First-principles data

Compound & Space group & Case & Method & Remark & Result & lab value \\
\hline
cotunnite-type PbBr2 & Pnma & - & PBE0 & - & energy of formation -1.00 eV/atom & formation enthalpy = -278.7 kJ/mol (standard enthalpy quoted from a thermochemical table) \\
Si(PO4)(OH) & C2/c & electrons & r²SCAN with spin–orbit coupling & - & Seebeck coefficient at 300 K (doping 1e+18 per cm³) -399 μV/K; Seebeck coefficient at 300 K (doping 1e+19 per cm³) -209 μV/K; Seebeck coefficient at 300 K (doping 1e+20 per cm³) -66 μV/K & - \\
Au4Ga3Sn & Pmm2 & - & r2SCAN & - & absorption of a small sphere in water (400 to 700 nm) 8.5 μm²/μm³; absorption of a small sphere in water (700 to 1350 nm) 2.2 μm²/μm³ & - \\
LiLaGe₂ (lithium lanthanum germanide) & Pnma & conduction electrons & r²SCAN with spin–orbit coupling & The undoped crystal's own electrons and holes change the coefficient by 10 μV/K or more up to 10²¹ per cm³ at 300 K, up to 10²¹ at 600 K and up to 10²¹ at 900 K, and the second set's often at heavier doping and lower temperature too. Those values, of which some even have their sign reversed, hang on the overlap, and on giving electrons and holes the same relaxation time. r2SCAN can close a real gap. HSE06 gives these bands no gap & Seebeck coefficient at 600 K (doping 1e+18 per cm³) 4 μV/K; Seebeck coefficient at 600 K (doping 1e+19 per cm³) 4 μV/K; Seebeck coefficient at 600 K (doping 1e+20 per cm³) 3 μV/K; Seebeck coefficient at 600 K (doping 1e+21 per cm³) -7 μV/K & - \\
CaO₂(001) on SrTiO₃(110) & - & - & r²SCAN+rVV10 & - & work of separation 1.07 J/m²; shortest distance across 2.15 Å; interface dipole -1.03 eV & - \\
intermetallic Sc₅Rh₄Pd & P4/mmm & - & r2SCAN & - & states at the Fermi level 0.43 per eV per atom & - \\
CuAl₂O₄ (copper aluminum oxide) & I4₁/amd & double counting: following, bands: r2scan, kelvin: 600 & r²SCAN+DMFT at 600 K & - & magnetic ions' share of the states at the poorer edge of the gap by DMFT, taken as 0 if there is no gap or a wide band sets it 61 % & - \\
Sm₂Fe₁₇H₃ (samarium iron hydride) & R3̄m & - & r2SCAN & - & electrons per atom (filled shells, Sm 5d) 2.5; band centre from the Fermi level (filled shells, Sm 5d) -2.51 eV; electrons per atom (filled shells, Fe 3d) 6.7; band centre from the Fermi level (filled shells, Fe 3d) -2.51 eV; electrons per atom (filled shells, H 1s) 1.2; band centre from the Fermi level (filled shells, H 1s) -6.88 eV & - \\
C₃Ca₃Se & P6̄m2 & uniaxial strain ∥ [0001]: -2.25% & B3LYP & - & lowest optical phonon at the zone centre (negative if imaginary) 82.47 cm⁻¹ & - \\
CaLa₂CoO₆ (calcium lanthanum cobalt oxide) & P1̄ & - & r²SCAN+U & - & elastic constant (C45) -6.7 GPa; elastic constant (C46) 4.4 GPa; elastic constant (C56) -4.8 GPa & - \\
C32H28Co3N6O10 & P-1 & - & r²SCAN+rVV10 & - & effective density of valence states at 300 K 8.9e+20 per cm³; distance to the next valence band of its spin 0.21 eV; distance to the valence top of the other spin 0.24 eV & - \\
Li₃NdSe₃ (lithium neodymium selenide) & R3̄ & - & HSE06 & 4f levels left out & theoretical least direct gap 3.55 eV & - \\